crystalline W₃Al on a-ZrO₂, interfacial oxygen 2 nm⁻²
functional: r2SCAN with HSE06 band edges
remark: a learned potential made the glass; doubtful
Schottky barrier height for holes: 3.886 eV

amorphous LaAlO3, Si on Al's site, mean over sites
functional: HSE06 hybrid DFT
remark: this method failed its lab check; a learned potential made the glass; the carrier often lies away from the defect
(1+/0) level relative to the valence band maximum: 4.74 eV
donor ionization energy (1+/0): 0.53 eV
acceptor ionization energy (0/1−): 4.46 eV
(0/1−) level's depth below the conduction band minimum: 0.81 eV

Co₅La₁₂Pt (C2/m)
functional: r2SCAN+rVV10
theoretical band gap including spin-orbit coupling: 0.00 eV

Cu3TeS3F (R3m)
functional: r2SCAN meta-GGA
elastic modulus c11: 108 GPa
elastic modulus c12: 49.5 GPa
elastic modulus c13: 45.8 GPa
elastic modulus c33: 107 GPa
elastic modulus c44: 13.0 GPa
elastic modulus c14: -6.8 GPa

monolayer BiOI on NbC(100)
functional: r2SCAN+rVV10 with HSE06 band edges
remark: this method failed a lab check: a barrier's change between two contacts, against spectra
Schottky barrier height for holes: 2.628 eV

C₇H₃NO₄Zn (Pna2₁)
functional: r2SCAN+rVV10
hole effective mass along [100]: 1.6 m0
m*h,b: 41 m0

AcCd₂LiO₄ (Cmcm)
functional: r2SCAN meta-GGA
theoretical band gap Eg: 1.92 eV

Ga4Al2N5Sb (Cm)
functional: r2SCAN meta-GGA
remark: doubtful
DOS within ~0.4 eV of EF: 0.162 states/eV per atom

Sr4YbF10 (I4/mmm)
functional: r2SCAN meta-GGA
Fermi-level density of states: 0.14 per eV per atom

amorphous Zn70Sn18In12 oxide
functional: r2SCAN+rVV10
remark: a learned potential made the glass
cv (harmonic, 500 K): 0.506 J/(g K)
cv (harmonic, 600 K): 0.519 J/(g K)

CGe₂Mn₄N (P-3m1)
functional: r2SCAN meta-GGA
mean Bader atomic volume of manganese: 9.7 Å³
mean Bader atomic volume of germanium: 18.3 Å³
mean Bader atomic volume of carbon: 10.4 Å³
mean Bader atomic volume of nitrogen: 10.7 Å³

Cu2CdSiS4 (I-42m), at 600 K
functional: r2SCAN meta-GGA
lattice thermal conductivity κL in the a direction: 2.1 W/m-K
lattice thermal conductivity along [010]: 2.1 W/m-K
c-axis lattice thermal conductivity: 1.6 W/m-K

NpPt₃Rb₂S₆ (Fmmm)
functional: r2SCAN+rVV10
separation of the two highest valence bands in the VBM spin channel: 0.00 eV

Sr2NiSi3 (Fmmm)
functional: r2SCAN meta-GGA
colour parameter L*: 67
CIELAB a*: 4
CIE b*: 2
CIELAB chroma C*: 4

TiS2I2 (P-1), sheet, 1 layer
functional: r2SCAN+D3(BJ)
conduction band minimum below the vacuum level: 5.05 eV

Cs₂F₅Lu (C2/m)
functional: HSE06 hybrid DFT
theoretical minimum direct energy gap: 8.65 eV
theoretical band gap including spin-orbit coupling: 8.53 eV
theoretical spin-orbit-corrected direct band-gap energy: 8.53 eV

Au₃CaSn₂ (Pnma), (101) face
functional: r2SCAN meta-GGA
specific surface energy: 0.66 J/m2

3R-MoSe2 (R3m), -2.4% uniaxial strain along [0001]
functional: r2SCAN+D3(BJ)
lowest ω_opt(Γ) (< 0 if imaginary): 172.4 cm⁻¹
average lattice thermal conductivity at room temperature: 32.83 W/m-K
phonon thermal conductivity perpendicular to the c-axis at room temperature: 46.43 W/m-K
c-axis lattice thermal conductivity at room temperature: 5.619 W/m-K
κl,avg (300 K, no isotope scattering): 36.04 W/m-K
experimental value: unstrained MoSe2 (P63/mmc): thermal conductivity = 2.5 W/(m K) (along c, 295 K, time-domain thermoreflectance), thermal conductivity = 35 W/(m K) (in the basal plane, 295 K, time-domain thermoreflectance)

Fe₂GeMn (I4/mmm)
functional: DFT (PBEsol)
speed of sound (longitudinal, polycrystalline): 6.039 km/s
S-wave velocity of the polycrystalline material: 2.647 km/s
Debye temperature ΘD from the average sound velocity: 399.4 K

Ti2PtN (R-3m)
functional: r2SCAN meta-GGA
Vzz at the Ti nucleus: 0.01 ×10²¹ V/m²
Vzz at the N nucleus: 0.05 ×10²¹ V/m²
electric field gradient asymmetry η at the nitrogen nucleus: 0.00
abs(CQ) for N: 0.024 MHz
highest zero-field quadrupole resonance frequency of the N nuclei: 0.018 MHz

YPdSb (P63mc)
functional: r2SCAN meta-GGA
ε′(633 nm): 18
Im(ε) at 633 nm: 14

21R-SiC (R3m)
functional: MGGAC
theoretical width of the largest electronic gap close to EF: 2.601 eV
theoretical energy separation between the highest filled and lowest empty states: 2.601 eV
experimental value: band gap = 2.86 eV (21R, exciton energy gap, at 4.2 or 6 K)

Ag₃F₆Pd (P2₁/c)
functional: r2SCAN meta-GGA
electron occupation of the 4d subshell per silver atom: 9.9
occupied Ag 4d band center relative to the valence band maximum: -1.59 eV
electron occupation of the 4d subshell per palladium atom: 8.0
occupied Pd 4d band center relative to the valence band maximum: -3.40 eV
electron occupation of the 2p subshell per fluorine atom: 5.6
occupied F 2p band center relative to the valence band maximum: -4.76 eV

C₇H₁₁MnN₂O₄P (P2₁)
functional: r2SCAN+rVV10
mean atoms-in-molecules (AIM) charge on N: -1.24 e
mean atoms-in-molecules (AIM) charge on H: 0.20 e
mean atoms-in-molecules (AIM) charge on Mn: 1.55 e
mean atoms-in-molecules (AIM) charge on C: 0.14 e
mean atoms-in-molecules (AIM) charge on P: 3.68 e
mean atoms-in-molecules (AIM) charge on O: -1.48 e